DFT results

| Compound | Method | Electron DOS mass [m0] | Closest approach in energy of the next band to the lowest conduction band in the vicinity of the CBM [eV] | Effective electron mass m_n* in the direction of lowest mass [m0] | Maximum directional electron effective mass [m0] | Energy of the next band above the CBM at the same k-point, relative to the CBM [eV] | Hole DOS mass [m0] | measured |
|---|---|---|---|---|---|---|---|---|
| 3R-MoSe2 | r2SCAN+D4 | 4.03 | 0.71 | 0.57 | 3.70 | 1.28 | 0.91 | MoSe2 (1H monolayer, P63/mmc): electron mass 0.8 m_e (monolayer, temperature dependence of Shubnikov-de Haas oscillation amplitude) |